BPS4 (I222); r²SCAN+rVV10; DOS effective mass m_d* of the conduction band 1.8 m_0; electron effective density of states (Nc) at 300 K 6.1e+19 per cm³; energy distance from the lowest conduction band to the next 0.93 eV; m_h* 1.6 m_0; DOS effective mass m*_DOS (holes) 3.0 m_0; effective valence band density of states (300 K) 1.3e+20 per cm³
matlockite-type SrClF (P4/nmm, #129); HSE06; optical permittivity ε_opt 2.72; index of refraction (n) 1.65; optical birefringence 0.019; optical reflectivity at photon energies below E_g 0.060; electronic polarizability 5.15 Å³ per formula unit [experiment: electronic permittivity 2.71 (in the basal plane), refractive index 1.651 (tetragonal, at 589 nm, in the basal plane)]
orthorhombic Al3Cu2NiHfY2 (Amm2, #38); r2SCAN; shear elastic modulus 48.4 GPa; Young's modulus (Y) 126 GPa; Poisson's ratio 0.30; density ρ 6.47 g/cm^3; bulk modulus (K) 103 GPa; elastic anisotropy (universal index) 1.6
tetragonal GaFe6Ge (P4/mmm, #123), Si substituting for Ge, site fraction 1/4; optB88-vdW; electronic DOS in a window of about ±0.4 eV centered on the Fermi energy 0.686 states/eV per atom; spin polarization P close to the Fermi level -47.06 %; net spin magnetization integrated over the cell 53.36 μ_B; largest atomic spin magnetic moment 2.308 μ_B